Computed values

crystal	space group	theory	result	observed
Th2O3Te	P4/nmm	HSE06	calculated direct band gap 1.80 eV	-
CsPbPO4	Pnma	HSE06	calculated direct band gap 5.36 eV	-
UGeV2O10	C2/c	HSE06	calculated direct band gap 3.63 eV	-
Tl2PdBr5Cl	Cm	HSE06	calculated direct band gap 1.73 eV	-
BaSc2OF6	Amm2	HSE06	calculated direct band gap 6.87 eV	-
Na3Li(SO4)2	P-3m1	r2SCAN+rVV10	calculated direct band gap 6.43 eV	-
AgMgInCl6	P312	HSE06	calculated direct band gap 3.96 eV	-
Y2ZnSe4	Fd-3m	HSE06	calculated direct band gap 1.08 eV	-
Cs4HgP2	R-3m	HSE06	calculated direct band gap 1.80 eV	-
Fr2KYCl6	I4/m	r2SCAN0	calculated direct band gap 7.52 eV; density 3.71 g cm⁻³; formation energy ΔEcp relative to the most competing phases -29 meV atom⁻¹	-
La4O4TeSe	P4/mmm	HSE06	calculated direct band gap 2.87 eV	-
Rb2Ni3S4	Fmmm	HSE06	calculated direct band gap 2.61 eV	-
Sr3WO4F4	P-43m	HSE06	calculated direct band gap 6.93 eV	-
Cs2SbICl6	Fm-3m	HSE06	calculated direct band gap 0.92 eV	-
CoTiVS4	Cm	r²SCAN	calculated direct band gap 0.33 eV	-
KOsO3	R-3	HSE06	calculated direct band gap 2.21 eV	-
YAuO2	R-3m	HSE06	calculated direct band gap 3.60 eV; calculated band gap with SOC 3.32 eV; density 8.02 g cm⁻³; formation energy ΔEcp relative to the most competing phases 30 meV atom⁻¹	-
chalcopyrite MgSnP2	-	r2SCANh	calculated direct band gap 2.29 eV; density 3.42 g cm⁻³; formation energy ΔEcp relative to the most competing phases -10 meV atom⁻¹	-
LiAgZr2F11	C2/m	r²SCAN	calculated direct band gap 1.41 eV	-
ordered NbI3.25Br0.75	P1	HSE06	calculated direct band gap 1.25 eV	-
TlLu(CO3)2	C2/c	PBE0	calculated direct band gap 6.65 eV; density 6.22 g cm⁻³; formation energy ΔEcp relative to the most competing phases 16 meV atom⁻¹	-
KHgF3	P4/mmm	HSE06	calculated direct band gap 5.14 eV	-
CsTlF4	I41/a	HSE06	calculated direct band gap 4.84 eV	-
Ba2HfZrO6	R-3m	r²SCAN	calculated direct band gap 3.92 eV	-
BaMnO3	Pm-3m	r²SCAN	calculated direct band gap 0.78 eV	-
α-Bi2Te3	-	optB88-vdW	calculated direct band gap 0.37 eV	smallest direct gap = 0.18 eV
MgTa2O6	P42/mnm	r²SCAN	calculated direct band gap 3.44 eV	optical gap = 4.28 eV (at an unstated temperature, from the absorption edge in transmission, on a single crystal)
Li10Tl2S7	P3m1	r2SCAN+rVV10	calculated direct band gap 0.92 eV	-
LiCaF3	Pnma	GGA-PBE	calculated direct band gap 7.79 eV	-
spinel Na2WO4	-	PBE0	calculated direct band gap 7.45 eV; density 5.11 g cm⁻³	-
CuScW2O8	P-1	HSE06	calculated direct band gap 2.26 eV	-
defect chalcopyrite HgAl2Se4	-	HSE06	calculated direct band gap 2.46 eV	-